Calculated properties

GGA-PBEsol run on hexagonal dilithium peroxide in P63/mmc finished: lattice constant a = 3.125 Å, lattice constant c = 7.558 Å [observed: a = 3.164, c = 7.724 Å (diffraction)]
GGA-PBEsol run on Ti3Al7 in C2/m finished: lattice constant a = 14.46 Å, lattice constant b = 3.885 Å, lattice constant c = 5.616 Å, density = 3.550 g/cm³, mean distance to the nearest neighbour = 2.721 Å, β of the conventional cell = 99.65 °
HSE06 run on La3YLu2O9 in P3m1, +1.5% uniaxial strain along [0001] finished: lattice constant a = 3.760 Å, lattice constant c = 18.13 Å, density = 7.477 g/cm³, mean distance to the nearest neighbour = 2.324 Å, shortest distance from Lu to its first shell of neighbours = 2.193 Å, longest distance from Lu to its first shell of neighbours = 2.231 Å
r²SCAN run on Mn2NiAl3 in P4/mmm finished: lattice constant a = 2.758 Å, lattice constant c = 10.17 Å, density = 5.355 g/cm³, mean distance to the nearest neighbour = 2.557 Å, shortest distance between two atoms = 2.477 Å
AM05 run on skutterudite cobalt triphosphide finished: lattice constant a = 7.627 Å [observed: a = 7.707 Å]
r²SCAN run on Ba2AuCu in Fm-3m finished: lattice constant a = 7.903 Å, density = 7.201 g/cm³, mean distance to the nearest neighbour = 3.422 Å, shortest distance between two atoms = 3.422 Å
r²SCANh run on Nb3Ir in Pm-3n finished: lattice constant a = 5.142 Å [observed: a = 5.133 Å (A15)]
GGA-PBEsol run on Fe2Pt5Ni2Si in P4/mmm finished: lattice constant a = 2.726 Å, lattice constant c = 17.77 Å, density = 15.50 g/cm³, mean distance to the nearest neighbour = 2.588 Å
r²SCAN run on Ba2MgS2I2 in I4/mmm, Te substituting for I, 1 in 18 finished: lattice constant a = 4.996 Å, lattice constant c = 17.99 Å, mean distance from the doped site to its nearest neighbour = 2.910 Å, change in volume per atom = -0.273 %
r²SCAN run on Mo2P3 in P-6m2 finished: lattice constant a = 3.311 Å, lattice constant c = 8.203 Å, density = 6.073 g/cm³, mean distance to the nearest neighbour = 2.323 Å, shortest distance from Mo to its first shell of neighbours = 2.403 Å, longest distance from Mo to its first shell of neighbours = 2.467 Å
r²SCAN run on delafossite copper(I) gallium oxide, at 7.5 GPa finished: lattice constant a = 2.914 Å, lattice constant c = 17.05 Å, density = 6.568 g/cm³, mean distance to the nearest neighbour = 1.864 Å, shortest distance from O to its first shell of neighbours = 1.831 Å, longest distance from O to its first shell of neighbours = 1.962 Å [observed: CuGaO2 (R-3m) at ambient pressure: density 6.034 g/cm³ (X-ray); CuGaO2 (R-3m) at ambient pressure: a = 3.028, c = 17.112 Å (diffraction)]
GGA-PBEsol run on SrCaSi in P31m, Ga substituting for Si (next to 6 Ca and 3 Sr), 1 in 9 (remark: doubtful: the k-mesh, or the interpolation on it, may be too coarse) finished: lattice constant a = 8.009 Å, lattice constant c = 4.802 Å, mean distance from the doped site to its 9 nearest neighbours = 3.232 Å, change in volume per atom = 0.905 %
r²SCAN run on Y3ZnAl2 in P4/mmm, Si substituting for Al, 1 in 8 finished: lattice constant a = 3.559 Å, lattice constant c = 10.87 Å, mean distance from the doped site to its 8 nearest neighbours = 3.084 Å, change in volume per atom = -0.733 %
r²SCAN+rVV10 run on MnPdSeS3 in Cm, -0.8% uniaxial strain along [010] finished: lattice constant a = 12.45 Å, lattice constant b = 3.463 Å, lattice constant c = 6.036 Å, density = 4.879 g/cm³, mean distance to the nearest neighbour = 2.366 Å, shortest distance from Pd to its first shell of neighbours = 2.385 Å
r²SCAN+D3(BJ) run on TiHf2TaSe8 in P2/m, Nb-on-Hf substitution (site 1 of 2), 1 in 4 finished: lattice constant a = 6.239 Å, lattice constant b = 3.599 Å, lattice constant c = 12.34 Å, mean distance from the doped site to its 6 nearest neighbours = 2.607 Å, change in volume per atom = -2.201 %
HSE06+D3 run on GaSF in Amm2 finished: lattice constant a = 3.578 Å, lattice constant b = 5.973 Å, lattice constant c = 5.793 Å, density = 3.240 g/cm³, mean distance to the nearest neighbour = 1.898 Å
r²SCAN run on AuGa in Pnma finished: lattice constant a = 6.110 Å, lattice constant b = 3.656 Å, lattice constant c = 6.353 Å [observed: a = 6.267, b = 3.421, c = 6.397 Å (diffraction, on the paper's own axes)]
r²SCAN run on Ti2NbCo6Ni3 in R3m, -0.5% biaxial strain in the (11-20) plane finished: lattice constant a = 5.061 Å, lattice constant c = 18.35 Å, density = 8.755 g/cm³, mean distance to the nearest neighbour = 2.436 Å, shortest distance from Ti to its first shell of neighbours = 2.469 Å, longest distance from Ti to its first shell of neighbours = 2.595 Å
r²SCAN run on RuBi2O6 in C2/m finished: lattice constant a = 15.92 Å, lattice constant b = 3.785 Å, lattice constant c = 8.056 Å, density = 8.604 g/cm³, mean distance to the nearest neighbour = 2.048 Å, β of the conventional cell = 102.0 °
HSE06 run on Ru3Sn7 in Im-3m finished: lattice constant a = 9.327 Å [observed: a = 9.35 Å (D8f)]
r²SCAN run on cobalt tetraborate (CoB4O7) in Cmcm, spins ferromagnetic finished: lattice constant a = 10.86 Å, lattice constant b = 6.461 Å, lattice constant c = 5.176 Å, density = 3.917 g/cm³, mean distance to the nearest neighbour = 1.509 Å [observed: CoB4O7 (Cmcm): a = 10.87 Å (single crystal, single-crystal diffraction, on the paper's own axes)]
r²SCAN run on copper(I) tetrathiophosphate (Cu3PS4) in Pmn21, Bi-on-P substitution, 1 in 4 finished: lattice constant a = 7.343 Å, lattice constant b = 6.382 Å, lattice constant c = 6.113 Å, mean distance from the doped site to its 4 nearest neighbours = 2.530 Å, change in volume per atom = 4.461 %
BEEF-vdW run on defect chalcopyrite zinc gallium sulfide finished: lattice constant a = 5.393 Å, lattice constant c = 10.542 Å [observed: a = 5.274, c = 10.44 Å (defect chalcopyrite, 298 K, structure uncertain)]
GGA-PBEsol run on Y3MoO6 in R-3 (remark: doubtful: a missing or small moment may come from starting with too little spin, or none) finished: lattice constant a = 9.742 Å, lattice constant c = 9.410 Å, density = 5.908 g/cm³, mean distance to the nearest neighbour = 2.114 Å
OFR2 run on CeNiC2 in Amm2 finished: lattice constant a = 3.802 Å, lattice constant b = 4.508 Å, lattice constant c = 5.951 Å [observed: a = 3.874, b = 4.546, c = 6.159 Å (orthorhombic Amm2, 293 K, single crystal XRD, on the paper's own axes)]
rVV10 run on V2CP2 in C2/m finished: lattice constant a = 5.274 Å, lattice constant b = 3.045 Å, lattice constant c = 7.623 Å, density = 4.899 g/cm³, mean distance to the nearest neighbour = 2.227 Å, β of the conventional cell = 103.2 °
AM05 run on ThSi2-type barium digermanide finished: lattice constant a = 4.734 Å, lattice constant c = 14.604 Å [observed: a = 4.769, c = 14.737 Å (diffraction)]
GGA-PBEsol run on Ti2FeIr2CoAl2 in P-4m2 finished: lattice constant a = 4.196 Å, lattice constant c = 5.940 Å, density = 10.31 g/cm³, mean distance to the nearest neighbour = 2.566 Å
r²SCAN+D3(BJ) run on Pt5Se6Te4 in P-3m1, P-on-Te substitution (site 2 of 2), 1 in 12 finished: lattice constant a = 3.844 Å, lattice constant c = 26.11 Å, mean distance from the doped site to its 3 nearest neighbours = 2.400 Å, change in volume per atom = -0.417 %
r²SCAN run on InAlNSb in P3m1 finished: lattice constant a = 3.914 Å, lattice constant c = 6.521 Å, density = 5.327 g/cm³, mean distance to the nearest neighbour = 2.158 Å
r²SCAN+D3(BJ) run on MgBi2F12 in P-1, Cl-on-F substitution (site 4 of 6), 1 in 24 finished: lattice constant a = 5.205 Å, lattice constant b = 5.513 Å, lattice constant c = 8.762 Å, mean distance from the doped site to its 2 nearest neighbours = 2.473 Å, change in volume per atom = 5.246 %
r²SCAN run on CoPt3 in C2/m, +3.6% biaxial strain in the (001) plane finished: lattice constant a = 9.417 Å, lattice constant b = 2.842 Å, lattice constant c = 4.602 Å, density = 17.84 g/cm³, mean distance to the nearest neighbour = 2.702 Å, shortest distance from Pt to its first shell of neighbours = 2.699 Å